DFT results

Calculations on wurtzite BP with GFN1-xTB (tight binding) (remark: without LO-TO splitting) yield a highest zone-center phonon frequency of 789 cm-1. Measurements on BP (zinc blende, F-43m) find a highest zone-centre phonon of 794 cm⁻¹ (300 K, Raman scattering).
With r2SCAN+rVV10, we obtain for chalcopyrite AgGaSe2 (space group I-42d) (remark: without LO-TO splitting) a highest zone-center phonon frequency of 246 cm-1. As measured, it has a highest zone-centre phonon of 252.1 cm⁻¹ (polarised infrared spectroscopy).
Calculations on rhombohedral S1 Sb1 Sc2 (space group R3m) with PET-MAD-S 1.6 (machine-learned potential) (remark: without LO-TO splitting) yield a highest zone-center phonon frequency of 261 cm-1.
With r2SCAN+U+rVV10, we obtain for KFeH4P4O14 (space group P-1) (remark: without LO-TO splitting) a highest zone-center phonon frequency of 2920 cm-1.
Calculations on hexagonal C1 Cd1 Ta2 (space group P6_3/mmc) with hybrid DFT (HSE06) (remark: without LO-TO splitting) yield a highest zone-center phonon frequency of 708 cm-1.
With DFT (PBEsol), we obtain for monoclinic Al5 Cu1 (space group C2/m) (remark: without LO-TO splitting) a highest zone-center phonon frequency of 351 cm-1.
Calculations on trigonal S4 Sn1 Ti1 (space group P3m1) with rVV10 (remark: without LO-TO splitting) yield a highest zone-center phonon frequency of 351 cm-1.
With PET-OMat-S (machine-learned potential), we obtain for trigonal Ca1 Co2 Ge2 Y1 (space group P-3m1) (remark: doubtful: it relaxed to a cell whose proportions differ from the given one's by over 8%; without LO-TO splitting) a highest zone-center phonon frequency of 272 cm-1.